First-principles data

GaNi₂Mg₃La₃ (#189)
functional: DFT (PBEsol)
magnetic moment: 0.00 μB per atom

RhMn₄Hf₅ (#123)
functional: DFT (r2SCAN)
magnetic moment: 0.00 μB per atom

CoLa₂Si (#160)
functional: r2SCAN+rVV10
magnetic moment: 0.00 μB per atom

Co₃FeMo (#1)
functional: DFT (PBEsol)
remark: doubtful: it relaxed to a cell whose proportions differ from the given one's by over 8%
magnetic moment: 1.00 μB per atom

BaAg2IrF8 (P2/m), +3% biaxial strain in the (100) plane
functional: hybrid DFT (HSE06)
magnetic moment: 0.08 μB per atom

TaHfLaO₆ (#149)
functional: r2SCANh
magnetic moment: 0.00 μB per atom

RhCo₂V₂ (#127)
functional: DFT (r2SCAN)
magnetic moment: 0.00 μB per atom

NiAs-type SnPt
functional: DFT (r2SCAN)
magnetic moment: 0.00 μB per atom

NpRb₂I₄Br₂ (#12)
functional: r2SCAN+U
magnetic moment: 0.00 μB per atom

TiZrO₄ (#4)
functional: r2SCAN+rVV10
magnetic moment: 0.00 μB per atom

MnRbP (#129)
functional: r2SCAN+rVV10
magnetic moment: 0.00 μB per atom

FeCsBP₃O₁₁ (#62)
functional: r2SCAN+U
magnetic moment: 0.00 μB per atom

PdNiLi₂O₄ (#10)
functional: r2SCAN+U
magnetic moment: 0.00 μB per atom

Co₂AlTi (#123)
functional: DFT (r2SCAN)
magnetic moment: 0.25 μB per atom
lab value: Co2AlTi (Fm-3m): saturation moment per atom = 0.185 μB

ZnAgTl₂F₆ (#139)
functional: DFT (r2SCAN)
magnetic moment: 0.00 μB per atom

MnLuO₃ (#185)
functional: DFT (PBE)
magnetic moment: 0.27 μB per atom

Ta₂PuO₇ (#12)
functional: r2SCAN+U
magnetic moment: 0.40 μB per atom

CrGaSbO₆ (#102)
functional: r2SCAN+U
remark: the magnetic order is undecided
magnetic moment: 0.00 μB per atom

CuMn₅ (#65)
functional: DFT (r2SCAN)
remark: doubtful: the cell isn't fully relaxed
magnetic moment: 3.10 μB per atom

Hf3MnRu2 (P4/mmm)
functional: DFT (r2SCAN)
magnetic moment: 0.00 μB per atom

Np₂Ra₃N₆ (#139)
functional: DFT (r2SCAN)
magnetic moment: 0.00 μB per atom

PtNiTi₂ (#123)
functional: DFT (r2SCAN)
magnetic moment: 0.00 μB per atom

Nb₄Ti₅Cu₂O₂₁ (#5)
functional: hybrid DFT (HSE06)
magnetic moment: 0.00 μB per atom

ZrBaSe₃ (#62)
functional: r2SCANh
magnetic moment: 0.00 μB per atom

NpI₄Cl (#87)
functional: r2SCAN+rVV10
magnetic moment: 0.00 μB per atom

Co₃MnHf₂ (#166), (0001)-plane biaxial strain: -1.5%
functional: hybrid DFT (HSE06)
magnetic moment: 0.95 μB per atom

BiSmS₃ (#62)
functional: r2SCAN+rVV10
remark: 4f moments left out
magnetic moment: 0.00 μB per atom

Ag₂Zr (#63)
functional: DFT (r2SCAN)
magnetic moment: 0.00 μB per atom

LaCoAg (Pmma)
functional: DFT (r2SCAN)
magnetic moment: 0.00 μB per atom

Ti25W5N29 (P4/m)
functional: DFT (r2SCAN)
magnetic moment: 0.00 μB per atom

InRu₅Nb₄ (#123)
functional: DFT (r2SCAN)
magnetic moment: 0.14 μB per atom

Sn₂MgY₃ (#164)
functional: DFT (r2SCAN)
magnetic moment: 0.00 μB per atom